When BaSrPt2Sn4 (Amm2) is calculated with DFT (r2SCAN), the cell volume per atom is 27 Å^3/atom.

We ran DFT (r2SCAN) on monoclinic La₃NiAu (C2/m) and found that its calculated band-gap energy is 0.0 eV.

When arsenic-site selenium (SeAs) (next to 4 In) in trigonal In₃AlP₂As₂ (P3m1) (1 out of 8) is calculated with hybrid DFT (HSE06), the calculated max. energy gap near E_F is 1.036 eV and the calculated energy gap between occupied and unoccupied states is 0.000 eV.

We ran DFT (r2SCAN) on tetragonal NdCuGa₃ (I4mm) and found that its imaginary part of the interband dielectric function at 0.5 eV is 36, its imaginary part of the interband dielectric function at 0.75 eV is 46, its imaginary part of the interband dielectric function at 1 eV is 37, its imaginary part of the interband dielectric function at 1.25 eV is 41, its imaginary part of the interband dielectric function at 1.5 eV is 28 and its imaginary part of the interband dielectric function at 2 eV is 31.

We ran r2SCAN with HSE06 band edges on strontium-site europium (EuSr) in tetragonal Sr₂ZnN₂ (I4/mmm) (growth conditions most conducive to defect formation) (remark: further charges may be stable) and found that its defect formation energy at mid-gap is -0.08 eV.

We ran HSE06 with spin–orbit coupling on CB electrons in tetragonal CuHg₂GaS₄ (I4̄) and found that its thermoelectric power (TEP) at 300 K with doping of 1e+18 per cubic centimetre is -223 μV K⁻¹, its thermoelectric power (TEP) at 300 K with doping of 1e+19 per cubic centimetre is -78 μV K⁻¹ and its thermoelectric power (TEP) at 300 K with doping of 1e+20 per cubic centimetre is -23 μV K⁻¹.

We ran DFT (r2SCAN) on orthorhombic Zr₃PtN (Cmcm) and found that its cell volume per atom is 17 Å^3/atom.

We ran vdW-DF3-opt2 on cubic Cs₂TlAgBr₆ (Fm3̄m) and found that its cell parameter a is 11.079 angstrom. In experiments on it, a = 11.08 Å.

We ran DFT (r2SCAN) on monoclinic CuAlSeS (Cc) (at 300 kelvin) and found that its intragrain lattice thermal conductivity along a for a grain size of 100 nm is 2.4 W/(m K), its b-axis κ_ph within one 100 nm crystallite is 2.2 W/(m K) and its lattice contribution to the thermal conductivity along c within one grain of size 100 nm is 2.5 W/(m K).

We ran DFT (r2SCAN) on triclinic Cs₂B₄O₅(OH)₄·H₂O (P1̄) and found that its enthalpy of formation is -2.0 eV/atom.

We ran LC-ωPBE on orthorhombic GdScS₃ (Pnma) (at the r2SCAN geometry) and found that its calculated smallest valence-to-conduction band separation at the same k-point is 7.72 eV. Experimentally, it has a band gap of 2.1 eV (optical band gap).

When orthorhombic MgTi₃N (Cmcm) is calculated with DFT (r2SCAN), the V_zz(Mg) is 1.62 ×10²¹ V/m², the EFG asymmetry parameter η at the Mg site is 0.70, the modulus of the magnesium nuclear quadrupole coupling e²Qq/h is 7.80 MHz, the Mg NQR frequency ν_NQR (highest line) is 2.17 MHz, the V_zz(N) is 0.85 ×10²¹ V/m² and the EFG asymmetry parameter η at the N site is 0.28.

We ran DFT (r2SCAN) on orthorhombic Y₃ScIn₂ (Cmmm) and found that its Y–In nearest-neighbor distance is 3.17 angstrom and its Y–Sc nearest-neighbor distance is 3.26 angstrom.

We ran DFT (r2SCAN) on cubic ZrRhPtIn (F4̄3m) and found that its occupation n_4d per Zr atom is 2.8, its band center ε_4d − E_F of occupied Zr states is -3.28 eV, its occupation n_4d per Rh atom is 8.4, its band center ε_4d − E_F of occupied Rh states is -2.53 eV, its occupation n_5d per Pt atom is 8.9 and its band center ε_5d − E_F of occupied Pt states is -3.97 eV.

When tetragonal SrCuAgAs₂ (P4/nmm) is calculated with DFT (r2SCAN), the Cu–As nearest-neighbor distance is 2.52 angstrom, the Ag–As nearest-neighbor distance is 2.57 angstrom and the Sr–As nearest-neighbor distance is 3.30 angstrom.

When monoclinic Ba₂BeSiO₂N₂ (C2) is calculated with r2SCAN+rVV10, the density is 5.48 g/cm^3, the formation energy with respect to competing phases is 51 meV/atom and the cohesive energy per atom is 5.72 eV/atom.

We ran DFT (PBEsol) on cubic Fe₂Rh (Fd3̄m) and found that its calculated band-gap energy is 0.0 eV.

We ran hybrid DFT (HSE06) on a (0001)-oriented rhombohedral Na₄CdP₂ surface (R3̄m) (outermost layer Na, subsurface P, from the bulk band edges) and found that its VBM depth below vacuum is 3.6 eV.

When triclinic C₁₀H₈Br₂F₂Sb₂Pt (P1̄) ((100) biaxial strain, ε = +2%) is calculated with optB88-vdW, the calculated band-gap energy is 0.5 eV.

We ran DFT (PBEsol) on Mo2TaVC2 (Cm) and found that its lowest optical-branch frequency at the BZ center (negative for an imaginary mode) is 137.6 cm-1, its electron-phonon coupling constant λ is 0.512 and its mean free path l_e of conduction electrons at 300 K is 3.949 nm.

We ran r2SCAN+rVV10 on monoclinic Y₄PTe₂S (P2/m) and found that its DOS at E_F is 0.36 per eV per atom.

We ran r2SCAN+rVV10 shifted to the HSE06 gap on tetragonal Tl₂CdGeS₄ (I4̄2m) and found that its calculated onset–gap separation (E_onset − E_gap) is 1.13 eV, its direct absorption onset at α = 10 μm⁻¹ is 2.92 eV, its direct contribution to the absorption coefficient at 589 nm is 0.066 per μm and its ideal solar cell efficiency for a 0.5 μm thick absorber with direct absorption only is 6.7 %.

When tetragonal TaCuSn₂ (P4/nmm) is calculated with DFT (r2SCAN), the DOS at E_F is 0.29 per eV per atom.

When monoclinic RbPb₂CeCl₈ (P2/m) is calculated with r2SCAN+U, the Ce spin moment magnitude (with SOC) is 0.98 Bohr magnetons and the net spin moment with SOC is 0.99 μB per formula unit.